C20H8F12N2O8Ru2 in #2 was studied in r2SCAN+rVV10, where its absolute value of the nuclear quadrupole coupling constant of ruthenium equals 78.3 MHz and its highest pure quadrupole resonance frequency of ruthenium equals 23.3 MHz.
Within r2SCAN+rVV10, CrMn2Te4 in #74 is found to have a Mn 3d projected DOS at the Fermi level (states/eV per Mn atom) of 0.13, a Cr 3d projected DOS at the Fermi level (states/eV per Cr atom) of 0.42, a Te 5s projected DOS at the Fermi level (states/eV per Te atom) of 0.015 and a Te 5p projected DOS at the Fermi level (states/eV per Te atom) of 0.36.
Within r2SCAN+SOC, SrAuSb in P-6m2 (-1.6% uniaxial strain along [11-20]) is found to have an electronic density of states near the Fermi level (within about 0.2 eV) of 0.148 states/eV per atom.
Experiment gives UN (Fm-3m) a formation enthalpy of -290.4 kJ/mol, or -1.505 eV/atom (298.15 K, fluorine bomb calorimetry). Within RPBE, UN in Fm-3m is found to have an enthalpy of formation of -1.17 eV atom⁻¹.
Within PET-OMat-S (machine-learned potential), PbInTlCaCl6 in #146 is found to have an elastic constant C44 of 8.70 GPa, a Hill-averaged Poisson ratio of 0.355, a polycrystalline P-wave velocity of 2.804 km/s, a polycrystalline transverse sound velocity of 1.331 km/s and a Debye temperature (elastic) of 138.8 K.
VFeB in Cmcm was studied in r2SCAN with spin–orbit coupling, where its BH_max limit equals 127 kJ/m³ and its spin part of the magnetisation equals 0.80 T.
Within r2SCAN+rVV10, amorphous Ti0.48La0.35Hf0.17O1.825 (remark: a learned potential made the glass) is found to have a glass-limit thermal conductivity at room temperature from Cahill's formula of 0.92 W/mK, a high-temperature amorphous limit of thermal conductivity (Cahill–Pohl) of 1.0 W/mK, a vL of 5.06 km/s and a vT of 2.62 km/s.
Within r²SCAN, Cr5ZnS8 in #119 is found to have a hole effective density of states (Nv) at room temperature of 1.3e+20 per cm³, a ΔE to next VB (same spin) of 0.00 eV and an absolute energy difference between the majority- and minority-spin VBMs of 1.12 eV.
Within r2SCAN+U, CeBaLiBr6 in #163 is found to have a Vzz(Li) of -0.011 ×10²¹ V/m², a η of the EFG at Li of 0.00, an absolute value of the nuclear quadrupole coupling constant of lithium of 0.010 MHz, a highest pure quadrupole resonance frequency of lithium of 0.005 MHz, a Vzz(Ba) of -0.98 ×10²¹ V/m² and a η of the EFG at Ba of 0.00.
Within r²SCAN, BaCaAg2 in P4/mmm is found to have an Im ε_inter at ħω = 3 eV of 7.0 and an Im ε_inter at ħω = 5 eV of 3.3.
Within HSE06, the (10-11) surface of TiBr2 in P-3m1 (ending in Br over Ti, from the bulk band edges) is found to have a surface ionisation energy of 5.96 eV.
Within HSE06, ZnN4H8Te in P21 is found to have a theoretical smallest valence-to-conduction band separation at the same k-point of 4.10 eV, a theoretical band-gap energy (incl. SOC) of 4.00 eV and a theoretical minimum direct band gap with spin-orbit coupling of 4.03 eV.
Within r²SCAN, InPd2Mg8 in #12 is found to have a second-order elastic constant C11 of 69.4 GPa, a second-order elastic constant C12 of 28.1 GPa, a second-order elastic constant C13 of 38.0 GPa, a second-order elastic constant C22 of 102 GPa, a second-order elastic constant C23 of 47.2 GPa and a second-order elastic constant C33 of 96.8 GPa.
An As_N center (4-fold site) in Hf2N2O in #11 (site fraction 1/16) was studied in DD-r2SCANH+SOC, where its theoretical largest energy gap near the Fermi level equals 2.461 eV and its theoretical E_LUMO − E_HOMO equals 2.461 eV.
Y2CuAl3 in P3m1 was studied in MACE-MPA-0 (machine-learned potential), where its elastic constant C44 equals 53.99 GPa, its Hill-averaged Poisson ratio equals 0.213, its polycrystalline P-wave velocity equals 5.572 km/s, its polycrystalline transverse sound velocity equals 3.365 km/s and its Debye temperature (elastic) equals 404.7 K.
Cu2Mg2Si in #15 was studied in r²SCAN, where its hyperbolic bandwidth equals 0.00 eV and its absorptive part ε2 of the interband dielectric function averaged from 800 to 2500 nm equals 44.
Within r2SCAN+rVV10, F-43m BeSe(110) on F-43m CuCl(110) (remark: not checked against measurements) is found to have a valence band offset ΔEv (positive if lower in CuCl) of -0.99 eV and a conduction band offset ΔEc (positive if lower in CuCl) of 1.06 eV.
Within r²SCAN, Ag3PtF7 in Cm is found to have an electronic part of the relative permittivity (εel) of 3.66, a vibrational part of the static dielectric constant of 5.09, an index of refraction (n) of 1.91, an optical anisotropy Δn of 0.095, a reflectivity below the band gap of 0.098 and an electronic polarizability of 17.8 Å³ per formula unit.
Within r²SCAN, TaMgN2 in #141 (remark: without LO-TO splitting) is found to have a highest Γ-point phonon frequency of 591 cm^-1.
Within PBEsol, for the best-conducting or the mean polarisation, InNb3N4 in Pm-3m (wavelength: 800, thickness: 10) (remark: above a zero of ε1 at 2.87 eV that is too damped to count) is found to have a lowest plasmon energy for the most conductive or the average polarisation of 13.80 eV.
Within r²SCAN, Sn3InTi12 in #47 is found to have a magnitude of the Ti spin magnetic moment with spin-orbit coupling of 0.82 μB and a net μ_spin (SOC) of 13.91 μB per formula unit.
Within r2SCAN with spin–orbit coupling, electrons in Li4Ca(BO3)2 in Pnnm is found to have a S at carrier concentration 1e+18 cm⁻³ and T = 300 K of -438 μV/K, a S at carrier concentration 1e+19 cm⁻³ and T = 300 K of -245 μV/K and a S at carrier concentration 1e+20 cm⁻³ and T = 300 K of -87 μV/K.
Within r²SCAN, InPt3Pd12 in #123 is found to have a Vzz(In) of -1.06 ×10²¹ V/m², a η of the EFG at In of 0.00, an absolute value of the nuclear quadrupole coupling constant of indium of 19.8 MHz and a highest pure quadrupole resonance frequency of indium of 3.30 MHz.
Within r²SCAN, Pt2TlSe3 in #164 (300 K) is found to have a κL along a of 3.9 W/mK, a lattice thermal conductivity κl in the b direction of 3.9 W/mK and a κL along c of 0.40 W/mK.